Simulation summary

- C4H7N3O4S (P21/c, no. 14): HSE06 hybrid DFT calculated band gap 4.05 eV
- YSc3Zn4 (P4/mmm): r2SCAN meta-GGA plasma frequency 3.84 eV, rms Fermi velocity 3.71 ×10⁵ m/s, resistivity times mean free path 13.3 ×10⁻¹⁶ Ω m², lowest plasma frequency 3.40 eV, highest plasma frequency 4.04 eV, resistivity times mean free path along best axis 12.4 ×10⁻¹⁶ Ω m²
- Yb4Sb2O (I4/mmm, no. 139): DFT (PBEsol) (remark: 4f levels left out) calculated band gap 0.41 eV
- defect chalcopyrite mercury gallium telluride (I-4, no. 82): r2SCAN+rVV10 electron mass (in the ab plane) 0.15 m_e, electron mass (along c) 0.24 m_e
- HfCu2Zn intermetallic (P4/mmm, no. 123): r2SCAN meta-GGA (remark: doubtful: the k-mesh, or the interpolation on it, may be too coarse) lattice constant a 4.085 Å, lattice constant c 3.589 Å
- Sc5Ir4Ag (P4/mmm): r2SCAN meta-GGA permittivity at 633 nm (ε1) -8.8, permittivity at 633 nm (ε2) 12
- ErFeO3 (erbium ferrite) (Pnma, no. 62): r2SCAN0 energy of formation -3.09 eV/atom; vs experiment: formation enthalpy = -1397 kJ/mol (compiled experimental thermochemistry)
- PbCl2-type thorium(IV) sulfide (Pnma, no. 62), CB electrons: HSE06 + spin-orbit coupling Seebeck coefficient at 300 K (doping 1e+18 per cm³) -440 μV/K, Seebeck coefficient at 300 K (doping 1e+19 per cm³) -246 μV/K, Seebeck coefficient at 300 K (doping 1e+20 per cm³) -85 μV/K